| Formula | Space group | Case | Theory | Remark | Result | experimental value |
|---|---|---|---|---|---|---|
| CaScTiPt2 | I-4m2 | - | r²SCAN | - | elastic constant (C11) 136 GPa; elastic constant (C12) 90.9 GPa; elastic constant (C13) 89.6 GPa; elastic constant (C33) 149 GPa; elastic constant (C44) 28.3 GPa; elastic constant (C66) 45.0 GPa | - |
| Li3NpAs2 | P-3m1 | - | r²SCAN | - | sizes of spin moments (with spin-orbit coupling, Np) 3.62 μB; net spin moment (with spin-orbit coupling) 3.87 μB per formula unit | - |
| Gd3NbO7 | C2221 | - | r²SCAN | - | computed least direct gap 3.46 eV | - |
| KLuPt2 | R-3m | - | r2SCAN+rVV10 | - | density 9.62 g/cm³; energy above competing phases 452 meV/atom; cohesive energy 4.90 eV/atom; states at Fermi level 0.15 per eV per atom | - |
| Ti3Ir2NiGaSi2 | Amm2 | - | LDA | - | formation energy -0.84 eV/atom | - |
| CaNb2In4 | I4/mmm | - | r²SCAN | - | formation energy -0.24 eV/atom | - |
| K2PaSe3 | C2/m | T = 300 K | r2SCAN+rVV10 | - | lattice thermal conductivity 1.9 W/(m K); isotopically pure lattice thermal conductivity 1.9 W/(m K); lattice thermal conductivity in 100 nm grains 1.4 W/(m K); lattice thermal diffusivity 1.5 mm²/s; isochoric heat capacity 1.29 MJ/(m³ K); heat capacity weighted anharmonic linewidth percent of frequency 1.7 | - |
| Y3Ga | Immm | - | r²SCAN | - | interband ε2 (0.5 eV) 58; interband ε2 (0.75 eV) 44; interband ε2 (1 eV) 30; interband ε2 (1.25 eV) 21; interband ε2 (1.5 eV) 19; interband ε2 (2 eV) 19 | - |
| Mg3Hf4Co4Cu3Sb7(10-10) slab | R3 | treated as non-magnetic | r²SCAN | may be polar | surface energy 1.52 J/m2 | - |
| Li4BiCuO6 | C2 | - | r²SCAN | - | magnetic moment 0.00 μB/atom | - |
| marcasite-type iron diselenide | - | - | optB88-vdW | - | bulk modulus 118 GPa | bulk modulus 114.1 GPa (marcasite-type orthorhombic, single crystal, 300 K, single-crystal X-ray microdiffraction in diamond anvil cell) |
| CoIn8 | P-62m | -1.5% biaxial strain in the (0001) plane | r²SCAN | doubtful | energy relative to the unstrained cell 2.986 meV/atom | - |
| B(11-20) covered by Cu3Al(100), lattice match 3 | - | - | r2SCAN+rVV10 | - | shortest distance across 2.00 Å; interface dipole 0.932 eV | - |
| Sc2GeO5 | C2/c | - | r2SCAN+rVV10 | - | volume 12.6 Å³/atom | volume 12.69 Å³/atom (diffraction) |
| AuInTe2 | P-4m2 | - | PBEsol | - | lowest optical phonon at the zone centre (negative if imaginary) 24.54 cm⁻¹ | - |
| AlTi8Nb8Sb7O48(11-2) slab | P1 | - | r²SCAN | - | surface energy 0.88 J/m2 | - |
| RbBiNb2O7 | Pmc21 | - | r²SCAN | - | distance to the next valence band 0.04 eV | - |
| barium zinc pyrophosphate (BaZnP2O7) | P-1 | - | r²SCAN | - | shear modulus 32.5 GPa; Young's modulus 82.9 GPa; Poisson ratio 0.27; density 4.34 g/cm³; hydrostatic bulk modulus 55.1 GPa; universal anisotropy index 1.1 | - |
| Ca2Ni2O5 | P4/mmm | - | OFR2 | - | density of states within about 0.2 eV of the Fermi level 0.728 states/eV per atom | - |
| hexagonal Mn3Ge | P63/mmc | - | r²SCAN | - | density 7.21 g/cm³ | - |
| Li3PaBr2Cl6 | C2/m | - | r2SCAN+rVV10 | - | formation energy -1.97 eV/atom | - |
| Hf2Zr4AgHg | Pmmm | - | r2SCAN+rVV10 | - | formation energy -0.09 eV/atom | - |
| Cm3TaO7 | C2221 | - | HSE06 | - | computed band gap 4.38 eV | - |
| ordered SrSe0.25S0.75 | C2/m | Se-on-S antisite defect (Se(S)), Wyckoff position 2d (0, 0.5, 0.5), growth conditions most favorable for the defect | r2SCAN+rVV10 with HSE06 band edges | - | formation energy with Fermi level in mid gap 0.01 eV | - |
| CsBiHg2S4 | I222 | - | r2SCAN+rVV10 | - | electron density of states mass 0.95 m_e; effective density of conduction states at 300 K 2.3e+19 per cm³; distance to the next conduction band 0.63 eV; hole mass 3.4 m_e; hole density of states mass 8.3 m_e; effective density of valence states at 300 K 6e+20 per cm³ | - |
| Rb2Pb2Te3 | C2/c | - | r2SCAN+rVV10 | - | mean Bader charge (Rb) 0.79 e; mean Bader charge (Pb) 0.67 e; mean Bader charge (Te) -0.97 e | - |
| Ta2Se3 | C2/m | - | r2SCAN+rVV10 | metallic, and in good metals electrons carry most of the heat | bulk over shear modulus 1.64; longitudinal sound speed 3.25 km/s; transverse sound speed 1.89 km/s; mean sound speed 2.09 km/s; Debye temperature 222 K; minimum lattice thermal conductivity 0.49 W/(m K) | - |
| titanium pyroarsenate (TiAs2O7) | P21/c | T = 300 K | r²SCAN | - | lattice thermal conductivity (a) 3.3 W/(m K); lattice thermal conductivity (b) 2.4 W/(m K); lattice thermal conductivity (c) 2.7 W/(m K) | - |
| ScMoN2 | Pmm2 | - | PET-MAD-S 1.6 (machine-learned potential) | - | lowest optical phonon at the zone centre (negative if imaginary) 223.1 cm⁻¹ | - |
| Gd3SiI3 | I4132 | - | r2SCAN+rVV10 | - | field gradient Vzz (I) 9.75 ×10²¹ V/m²; field gradient's asymmetry (I) 0.29; quadrupole coupling size (I) 162 MHz; highest NQR line (I) 47.9 MHz | - |
| InAl3As4 | P3m1 | - | SOGGA | - | lowest optical phonon at the zone centre (negative if imaginary) 39.61 cm⁻¹ | - |
| Cs3Re3S4I4 | Fm-3m | - | r2SCAN+rVV10 shifted to the HSE06 gap | - | refractive index at long wavelengths 2.26; electronic permittivity 5.09; refractive index at 589 nm 2.39; Abbe number 11; onset of direct absorption at 1 per μm 3.46 eV; computed onset above band gap 0.18 eV | - |